Within HSEsol, Cs2BiCuCl6 in P4mm is found to have a calculated band gap of 1.15 eV.
Within GW (G0W0@PBE), hexagonal diamond elemental silicon in P6_3/mmc (applied [1-100]–[11-20] shear of +2.25%) is found to have a calculated band gap of 0.64 eV. When unstrained Si (4H, P63/mmc) is measured, the optical gap is 1.2 eV (single crystal).
Within HSE06@PBE, Ga2PAs in P-4m2 is found to have a calculated band gap of 1.96 eV. Experimentally, GaP0.5As0.5 (alloy, F-43m) has a band gap of 2.05 eV.
HfPdSi in Pnma was studied in HSE, where its calculated band gap equals 0.00 eV.
lead zinc tungstate in Fm-3m was studied in HSE, where its calculated band gap equals 3.74 eV.
Li2ZnAlSi2 in P-4m2 was studied in r²SCAN, where its calculated band gap equals 0.00 eV.
Within vdW-DF-cx, SnPtS4 in P2/m (at p = 1 GPa) is found to have a calculated band gap of 0.44 eV.
Sc3Zr3OsBi2 in P-62m was studied in r²SCAN, where its calculated band gap equals 0.00 eV.
Within DFT-LDA, GaAlSb2 in P-4m2 (biaxially strained by +1.2% in the (001) plane) is found to have a calculated band gap of 0.18 eV.
Within HSE, arsenopyrite-type OsAsS is found to have a calculated band gap of 1.40 eV. Measurements on it find a band gap of 1.3 eV (powder, 300 K, optical).
cubic barium dichloride in Fm-3m (+1.5% uniaxial deformation along [001]) was studied in DFT-LDA, where its calculated band gap equals 5.24 eV.
CsKSn2 in P4_2/n was studied in HSE, where its calculated band gap equals 1.15 eV.
Within r²SCAN+U, Ni4FeO5 in I4/m is found to have a calculated band gap of 2.22 eV.
Within HSE, Hg4MnTe5 in I-4 is found to have a calculated band gap of 0.70 eV.
Within PBE+D3(BJ), WSSe in P-6m2 (cell parameters taken from ReSSe) is found to have a calculated band gap of 0.83 eV. Experimentally, WSSe (P3m1) has an optical gap of 1.9 eV (film, 1 layer, 0 K, photoluminescence).
Within HSE06@PBE, Li2Ca2Mg2O5 in P-3m1 is found to have a calculated band gap of 6.05 eV.